DFT results

| Crystal | Space group | System | measured | Functional | Remark | Result |
|---|---|---|---|---|---|---|
| zinc-blende CdTe | F-43m | +3.6% biaxial strain in the (001) plane | unstrained CdTe (F-43m): volume = 34.01 Å³/atom (diffraction) | PBE | - | average volume per atom 37.2 Å³/atom |
| Rb$_{2}$MgSnO$_{4}$ | P2/m | carriers: electrons | - | PBEsol, with the gap widened to HSE06's | - | high-frequency dielectric constant with the band gap corrected to the HSE06 value 3.3; static permittivity ε$_{s}$ (HSE06-corrected band gap) 11.5 |
| hexagonal close-packed Re | - | - | bulk modulus = 372 GPa (300 K) | PBEsol | - | incompressibility 394 GPa |
| ScZnAl$_{2}$ | P4/mmm | - | - | r²SCAN with the coupling to phonons | - | Sommerfeld constant γ from r2SCAN 3.24 mJ/(mol K²) |
| ordered Zr$_{0.5}$Hf$_{0.5}$C | P4/mmm | - | - | SCAN | - | DOS near E$_{F}$ (about ±0.2 eV) 0.119 states/eV per atom |
| Cs$_{2}$KSc$_{3}$Hf$_{2}$S$_{10}$ | C2/m | - | - | r²SCAN+rVV10 | - | net spin moment 0.00 μ_B/atom |
| Sb$_{2}$SeTe$_{2}$ | - | 2D form | - | PBE | without LO-TO splitting | maximum zone-center phonon frequency (no LO-TO splitting) 178 cm⁻¹ |
| ReP | Pnma | - | ReP (phase not stated): density = 12 g/cm³ | r2SCAN | - | density ρ 13.17 g/cc; cohesion energy 5.79 eV/atom; Fermi-level density of states 0.575 per eV per atom |
| SnBiSbTe$_{4}$ | R3m | 2D form, 1-layer-thick film | - | LDA | - | cleavage energy E$_{cl}$ 0.30 J m⁻² |
| anatase TiO$_{2}$ | - | - | TiO2 (phase not stated): transverse speed of sound = 5.13 km/s (298 K); TiO2 (rutile, P42/mnm): Poisson's ratio = 0.29, longitudinal speed of sound = 9.21 km/s, Debye temperature = 758 K | PET-OMAD-S (machine-learned potential) | - | C$_{44}$ 38.41 GPa; Poisson's ratio (Voigt–Reuss–Hill average) 0.370; polycrystalline longitudinal sound velocity 8.191 km s⁻¹; transverse elastic wave velocity in the polycrystal 3.716 km s⁻¹; Debye temperature Θ$_{D}$ from the average sound velocity 556.0 K |
| NiH2F4 | Fdd2 | - | - | HSE06 | - | theoretical electronic band gap 6.46 eV |
| rock salt KBr | - | - | bulk modulus = 15 GPa | PET-OMAD-S (machine-learned potential) | - | incompressibility 15 GPa |
| RbBr$_{3}$ | P2/m | - | - | r²SCAN, of the electrons alone, at long wavelengths | - | double refraction 2.578; refr. index 2.647 |
| BaFe2(AsO4)2 | P1 | transition: Néel | - | r²SCAN+U fit to orders, mean field | - | mean-field T_N from exchange constants fitted to magnetic orderings 104 K |
| 2H-WTe$_{2}$ | - | - | WTe2 (Pmn21): formation enthalpy = -38 kJ/mol (single crystal, 298.15 K, fluorine combustion calorimetry) | r²SCAN+D4 | - | heat of formation -0.09 eV/atom |
| VIBr | I4$_{1}$md | - | - | r²SCAN+U | - | net spin moment 0.00 μ_B/atom |
| MgTlSb | Pnma | - | - | derived from perturbation theory for the dielectric response (r²SCAN) | - | largest principal refractive index 4.61; average Born effective charge of Tl 2.26 e |
| Sc$_{2}$CCl | P6$_{3}$/mmc | - | - | r2SCAN | - | heat of formation -1.40 eV/atom |
| Sr3PbN | Pnma | - | - | r2SCAN | - | density ρ 5.40 g/cc; energy above the convex hull of competing phases 7 meV/atom; cohesion energy 3.36 eV/atom; Fermi-level density of states 0.15 per eV per atom |
| CoPd | R-3m | neutral Pd vacancy, 32-atom cell, Co-rich | - | PBEsol | - | E$_{f}$ 2.00 eV |
| xenotime-type DyAsO$_{4}$ | - | - | - | r2SCAN | - | density ρ 6.38 g/cc; energy above the convex hull of competing phases -237 meV/atom |
| CaMn$_{3}$Fe$_{3}$P$_{4}$ | P$\bar{6}$m2 | - | - | r2SCAN | - | average volume per atom 13.4 Å³/atom |
| LuSc$_{2}$Te$_{3}$ | P6$_{3}$/mmc | - | - | r2SCAN | - | net spin moment 0.00 μ_B/atom |
| LaRe$_{4}$B$_{4}$ | P4$_{2}$/n | - | - | PBE | - | heat of formation -0.32 eV/atom |
| IrBrCl$_{2}$ | C2/m | - | - | r²SCAN+rVV10 | - | net spin moment 0.00 μ_B/atom |
| L21 ScCu$_{2}$In | - | - | - | PBE | - | density ρ 7.18 g/cc; energy above the convex hull of competing phases 0 meV/atom; cohesion energy 3.69 eV/atom; Fermi-level density of states 0.39 per eV per atom |
| LuUC2 | R-3m | - | - | r2SCAN | - | heat of formation -0.48 eV/atom |
| ordered In$_{0.5}$Al$_{0.5}$N | R$\bar{3}$m | -1% (0001) biaxial strain | - | PBEsol | - | transverse elastic wave velocity in the polycrystal 4.588 km s⁻¹; Debye temperature Θ$_{D}$ from the average sound velocity 697.0 K |
| α-HfNBr | - | - | - | derived from G0W0 with the Bethe-Salpeter equation (from r²SCAN) | - | theoretical absolute offset of the optical energy gap from 2.1 eV 1.08 eV |
| RbMn$_{2}$Zn$_{2}$As$_{3}$ | P$\bar{4}$m2 | transition: Néel | - | r²SCAN linear response, Monte Carlo | - | linear-response Néel temperature T$_{N}$ 206 K |
| ZrTaS$_{3}$ | P$\bar{3}$1m | - | - | PBE | - | theoretical electronic band gap 0.00 eV |
| GdRh$_{3}$B$_{2}$ | P6/mmm | - | saturation moment per atom = 1.283 μB | r2SCAN | - | net spin moment 1.21 μ_B/atom |